Calculated properties

zincblende cobalt mononitride; r²SCAN; largest site-resolved magnetic moment: 1.12 Bohr magnetons; saturation magnetization: 0.00 T; magnitude of the spin polarization at the Fermi level: 0.0 %; E(lowest non-FM order) − E(FM): -37 meV per magnetic atom
MoPTe (No. 194); r2SCAN+D4; magnetic moment: 0.0 μB per atom
NiSe6I2 (No. 2), gap: HSE06, wavelength: 589, thickness: 500; r2SCAN+rVV10; computed Kane energy at the minimum direct band gap: 0.16 eV
Li3Mn2P2F (No. 107); r²SCAN; atomic volume: 14 A^3/atom
MgSnN2 (magnesium tin nitride) (No. 141); r²SCAN; density: 6.36 g cm⁻³; E_coh per atom: 4.05 eV/atom
MgAl2S4 (magnesium thioaluminate) (No. 160); r²SCAN; density: 2.61 g cm⁻³; E_coh per atom: 4.31 eV/atom
LiYPt2 (Fm-3m); r²SCAN; density: 11.29 g cm⁻³; E_coh per atom: 5.20 eV/atom; DOS at EF: 0.27 per eV per atom
B2NP (No. 156), at 3 GPa; PBEsol; lowest zone-centre optic mode frequency (negative when imaginary): 264.9 cm-1
SbSiTe3 (No. 148); r2SCAN+rVV10; density: 5.46 g cm⁻³; energy above the convex hull of competing phases: -37 meV per atom; E_coh per atom: 3.16 eV/atom
BeAl2VO6 (No. 2); r2SCAN+U; magnetic moment: 0.0 μB per atom
rorisite (CaFCl) (No. 129), (001) plane strained biaxially by +1.5%; PET-OMat-S (machine-learned potential); atomic volume: 18 A^3/atom; vs measured: unstrained CaFCl (P4/nmm): volume = 17.23 Å³/atom (diffraction)
ThSbTe (No. 129); r²SCAN; flat-surface solar absorptance: 54 %; localized surface plasmon resonance quality factor −ε1/ε2 at 633 nm: 0.00; optical reflectivity at a wavelength of 633 nm: 30 %; T_vis (daylight, 10 nm thick film): 45 %
RhGeSi2As3 (P1); HSE06; computed min. direct gap: 1.54 eV
rock-salt CdTe (Fm-3m); r2SCAN+rVV10; magnetic moment: 0.0 μB per atom
TiGe2TeF6 (No. 38), without spin polarization; r2SCAN+D4; density: 4.04 g cm⁻³
KB4N4 (P-6m2); r²SCAN; formation energy: -1.2 eV/atom